Computed values

monoclinic BiMnO₃ [C2/c, no. 15] by vdW-DF3-opt2 -> Mn spin magnetic moment m_s 3.42 μ_B; vs measured: BiMnO3 (monoclinic perovskite, C2): ordered moment = 3.2 μB (for Mn, 20 K, neutron powder diffraction)
LuMnO3 [P63cm] by rev-vdW-DF2 -> Mn spin magnetic moment m_s 3.03 μ_B; vs measured: ordered moment = 3.7 μB (hexagonal YMnO3 type, for Mn, neutron diffraction)
CsMnBr₃ [P6₃/mmc, no. 194] by r²SCAN -> Mn spin magnetic moment m_s 4.48 μ_B; vs measured: ordered moment = 3.3 μB (for Mn, extrapolated to 0 K, by neutron scattering)
Mn₂SiO₄ [Pnma, no. 62] by vdW-DF-cx -> Mn spin magnetic moment m_s 4.11 μ_B; vs measured: ordered moment = 4.33 μB (tephroite, single crystal, for Mn, 20 K, M2 site, antiferromagnetic component, in applied magnetic field, polarized neutron diffraction)